Calculated properties

Calculations on orthorhombic Zr4RuCu (Cmmm, no. 65) with HSE06 yield a volume of 19 Å³/atom.

With r²SCAN, we obtain for rhombohedral SrBi2SnO6 (R3, no. 146) a volume of 16 Å³/atom.

With r²SCAN, we obtain for monoclinic GaAlTe3 (Cc, no. 9) a volume of 33 Å³/atom.

With r²SCAN, we obtain for rhombohedral BaHfBi2 (R-3m, no. 166) a volume of 34 Å³/atom.

With r2SCAN+rVV10, we obtain for monoclinic C10H24BrN2NaO5 (C2, no. 5) a volume of 8 Å³/atom. In the lab, C10H24BrN2NaO5 (C2) shows a volume of 8.89 Å³/atom (293 K, diffraction).

With r²SCAN, we obtain for hexagonal La3CuSnS7 (P6_3, no. 173) a volume of 24 Å³/atom.

Calculations on H4CdO2F2 (C2/m) with BEEF-vdW yield a volume of 11 Å³/atom.

With PBEsol, we obtain for cubic Hf3Rh (Pm-3n, no. 223) a volume of 19 Å³/atom.

With MACE-MPA-0 (machine-learned potential), we obtain for tetragonal CsK3V4N8 (P-4m2, no. 115) a volume of 18 Å³/atom.

Calculations on Cs3RbPb2Ge2 (C2) with r²SCAN yield a volume of 45 Å³/atom.

With r²SCAN, we obtain for tetragonal Ni2Rh4Sn2B (I4/mmm, no. 139) a volume of 14 Å³/atom.

With PBEsol, we obtain for rhombohedral Ga5PAs3Sb (R3m, no. 160) a volume of 23 Å³/atom.